1. FeSeS (P213, no. 198): r²SCAN computed band gap 0.64 eV
2. Li3CeSb2 (P-3m1), +3.6% shear strain between [11-20] and [1-100]: B1WC computed band gap 0.49 eV
3. W2Ti2S7Se (P3m1, no. 156), +3% biaxial strain in the (0001) plane, other dimensions held: OFR2 computed band gap 0.00 eV
4. La4SbO4I (P2/m, no. 10): r2SCAN+D4 computed band gap 0.37 eV
5. Sr3ZnNiO6 (R-3c): HSE computed band gap 3.15 eV
6. Rb3LiPa2Te6 (C2/m): HSE computed band gap 2.47 eV
7. hexagonal zinc telluride (P63mc, no. 186), +0.75% biaxial strain in the (10-10) plane: HSEsol computed band gap 2.03 eV; vs observed: ZnTe (P63mc): band gap 2.3 eV (nanostructure, micro-photoluminescence of single nanowires at room temperature)
8. MgHfBi (P4/nmm, no. 129): GGA-PBEsol computed band gap 0.00 eV
9. V2CoC (R3m, no. 160): r²SCAN computed band gap 0.00 eV
10. Sr3PbTe4 (P4/mmm): HSE computed band gap 1.83 eV
11. Ba2SrAs2S6 (Cc, no. 9): HSE computed band gap 3.03 eV
12. TiSn3O8 (P2/c): r2SCAN+rVV10 computed band gap 2.97 eV